1. CuAu2Ag6Sn3 (space group #12): r²SCAN bulk modulus 98 GPa
2. Cs3LiCuCl5 (space group #62): r2SCAN+rVV10 net magnetic moment 0.00 μB per atom
3. MgAs2S4 (space group #12): r2SCAN+rVV10 bulk modulus 27 GPa
4. In3Al3As2N3Sb (space group #8): r²SCAN volume 19.2 Å³ per atom
5. Cs3LaY2Se6 (space group #12): r2SCAN+rVV10 hole mass (along a) 0.68 m_e, hole mass (along b) 0.69 m_e, hole mass (normal to the ab plane) 4.1 m_e
6. hafnium zirconate (space group #7), Sc–Y complex (Sc_Hf–Y_Hf), an ordered alloy: HSE06 (remark: the host may rearrange around Sc_Hf–Y_Hf(+1)) net spin moment (charge +1) 1 μB
7. barium silicide (space group #191), +1% uniaxial strain along [11-20], other dimensions held: PBEsol lowest optical phonon at the zone centre (negative if imaginary) -73.07 cm⁻¹
8. Pr3PtI3 (space group #214): r2SCAN+rVV10 states at the Fermi level per eV per atom of its element (Pr 5d) 1.01, states at the Fermi level per eV per atom of its element (Pt 5d) 0.097, states at the Fermi level per eV per atom of its element (I 5p) 0.040
9. V5Mo4Co (space group #123): r²SCAN width of hyperbolic range 0.00 eV, mean interband ε2 from 800 to 2500 nm 54
10. YCr2As3 (space group #139): r2SCAN+rVV10 volume 24.3 Å³ per atom
11. hunchunite (Au2Pb): r²SCAN absorption of a small sphere in water (400 to 700 nm) 15 μm²/μm³, absorption of a small sphere in water (700 to 1350 nm) 3.7 μm²/μm³
12. strontium dihydride (space group #194): r²SCAN formation energy -0.62 eV per atom [measured: SrH2 (Pnma): formation enthalpy = -180.3 kJ/mol (298 K, standard enthalpy quoted from the National Bureau of Standards tables)]
13. Ca3LaPd8 (space group #160): r²SCAN resistivity times mean free path along worst axis 21.4 ×10⁻¹⁶ Ω m²
14. BaPdGaSi2 (space group #107): PBEsol resistivity at 300 K 29.4 μΩ cm
15. Na5HCl4 (space group #139), neutral Na-site vacancy (V_Na) (next to 2 Cl and 4 H), 30-atom cell, from the pure elements: r²SCAN formation energy 3.20 eV
16. BaAl2O(BO3)2 (space group #155): r²SCAN (remark: signs depend on the cell's orientation) Pockels coefficient (r11) 1.13 pm/V, Pockels coefficient (r41) -0.53 pm/V
17. substitutional Sb on the Si site at the C54-TiSi2(010)/Si(001) interface, 1.35×10¹⁴ per cm²: HSE06 (remark: the contact is strongly strained; an idealized interface; the same calculation in r2SCAN failed its lab check) energy relative to the main interface site (in place of Si, in the interior of Si) 1.08 eV, energy relative to the main interface site (in place of Si, in the third atomic layer of Si) 0.15 eV, energy relative to the main interface site (in place of Si, in the second atomic layer of Si) 0.00 eV, energy relative to the main interface site (in place of Si, in the second atomic layer of C54-TiSi2) 0.10 eV, energy relative to the main interface site (in place of Si, in the interior of C54-TiSi2) 0.54 eV
18. Ag (111)/Y2SiO5 (−111) (X2 oxyorthosilicate structure) interface: r2SCAN+rVV10 spacing 2.18 Å
19. tricesium bismuthide (space group #225), conduction-band electrons: HSE06+SOC Seebeck coefficient at 600 K (doping 1e+18 per cm³) -329 μV/K, Seebeck coefficient at 600 K (doping 1e+19 per cm³) -159 μV/K, Seebeck coefficient at 600 K (doping 1e+20 per cm³) -52 μV/K
20. CaAl2Te4 (space group #125), Te self-interstitial (Te_i), in the growth that favours it most: r2SCAN+rVV10 with HSE06 band edges formation energy with Fermi level at valence band top (charge +2) -0.68 eV, formation energy with Fermi level at valence band top (charge +1) 0.44 eV, formation energy with Fermi level at valence band top (charge 0) 1.66 eV, formation energy with Fermi level at valence band top (charge -1) 3.40 eV, formation energy with Fermi level at valence band top (charge -2) 5.47 eV
21. Ba6Nb5S17 (space group #1): r2SCAN+rVV10 electrons per atom (filled shells, Ba 5p) 6.0, band centre from the valence band top (filled shells, Ba 5p) -13.62 eV, electrons per atom (filled shells, Nb 4d) 3.9, electrons per atom (filled shells, S 3p) 4.8, band centre from the valence band top (filled shells, S 3p) -3.39 eV
22. CuAs3O8 (space group #12), conduction-band electrons: HSE06+SOC Seebeck coefficient at 300 K (doping 1e+18 per cm³) -448 μV/K, Seebeck coefficient at 300 K (doping 1e+19 per cm³) -254 μV/K, Seebeck coefficient at 300 K (doping 1e+20 per cm³) -89 μV/K, Seebeck coefficient at 300 K (doping 1e+21 per cm³) -19 μV/K
23. Hf2Zr4Ti (space group C2/m): r²SCAN sizes of spin moments (with spin-orbit coupling, Ti) 0.81 μB
24. CaMnF6 (space group #148), +1.5% biaxial strain in the (0001) plane: HISS largest spin moment on one atom 2.651 μB